## Nd2Ni2Cd (P4/mbm, 10 atoms per cell, single crystal, single-crystal X-ray diffraction)
Lab-measured results
unit cell volume: 213.3 Å³, or 21.33 Å³ per atom

## YSe (Fm-3m, Z = 4, powder X-ray diffraction)
Lab-measured results
unit cell volume: 185.3 Å³, or 23.16 Å³ per atom

## MgPbF6 (R-3, hexagonal axes, 24 atoms per cell)
Lab-measured results
unit cell volume: 333.2 Å³, or 13.88 Å³ per atom

## Li13P4Br3N10 (Fm-3m, Z = 8, 298 K, diffraction)
Lab-measured results
unit cell volume: 2809 Å³, or 11.70 Å³ per atom